an estimate of Ce³⁺'s light (PBEsol ΔSCF and a learned potential's force constants, scaled to measurement) gives KBa₂Y(CN₂)₄ (space group #89) an estimated Ce³⁺ 5d→4f emission energy of 2.15 eV.
r2SCAN predicts that Ce₃PdS₆ (space group #36) has an average QTAIM atomic volume of Ce of 18.7 Å³, an average QTAIM atomic volume of Pd of 21.0 Å³ and an average QTAIM atomic volume of S of 25.8 Å³.